Calculated properties

Sb4Se4I3Cl in Cm
functional: r²SCAN+D3(BJ)
lowest optical phonon at the zone centre (negative if imaginary): 18.62 cm⁻¹

CoRh2Pt5 in Fmmm, #69
functional: r²SCAN
shear modulus: 101 GPa
Young's modulus: 266 GPa
Poisson ratio: 0.32
density: 17.6 g/cm³
hydrostatic bulk modulus: 240 GPa
universal anisotropy index: 0.51

Sc2Se2S in C2/m, #12, F substitutional on S (F_S)
functional: HSE06
transition level above valence band (+1/0): 1.52 eV
transition level below conduction band (+1/0): 0.01 eV

LaNbSe4 in P2/c, #13
functional: r²SCAN+D3(BJ)
hole mass (harmonic mean over directions): 0.438 m_e

kesterite Cu2ZnSnS4, (001) biaxial strain, ε = +3.6%
functional: HISS
volume: 20.5 Å³/atom
measured: unstrained Cu2ZnSnS4 (I-4): volume 20.02 Å³/atom (293 K, diffraction)

Ba3Mo2As4 in C2/c, #15
functional: r²SCAN
density: 5.54 g/cm³
energy above competing phases: 174 meV/atom
cohesive energy: 4.01 eV/atom

TaPt3 in Pm-3m, #221
functional: r²SCAN
lowest optical phonon at the zone centre (negative if imaginary): 97.81 cm⁻¹

Ba3SeO6 in R-3
functional: HSE06
theoretical band gap: 4.75 eV